{"formula": "Ba3PtO4", "sg": "#25", "xc": "HSE06", "calculated band-gap energy [eV]": 1.58}
{"formula": "PdO2 (palladium dioxide)", "sg": "#60", "xc": "HSE06", "calculated band-gap energy [eV]": 1.49}
{"formula": "ThO2 (thorium dioxide)", "sg": "#225", "xc": "r²SCAN0", "calculated band-gap energy [eV]": 7.18, "lab value": "band gap = 5.5 eV (approximate)"}
{"formula": "K2NiCr2Se6", "sg": "C2/m", "xc": "HSE06", "calculated band-gap energy [eV]": 0.88}
{"formula": "GaAl2N3", "sg": "#71", "case": "uniaxial strain ε = -2.4% along [010]", "xc": "MN12-SX", "calculated band-gap energy [eV]": 4.55, "lab value": "GaAl2N3 (alloy, P63mc): band gap = 4.87 eV (film, optical transmittance and reflectance)"}
{"formula": "MgHg2CdTe4", "sg": "#121", "xc": "HSE06", "calculated band-gap energy [eV]": 1.11}
{"formula": "Mn3W(PO4)6", "sg": "#146", "xc": "HSE06", "calculated band-gap energy [eV]": 3.22}
{"formula": "C9H12N4O3", "sg": "#2", "xc": "r²SCAN+rVV10", "calculated band-gap energy [eV]": 4.30}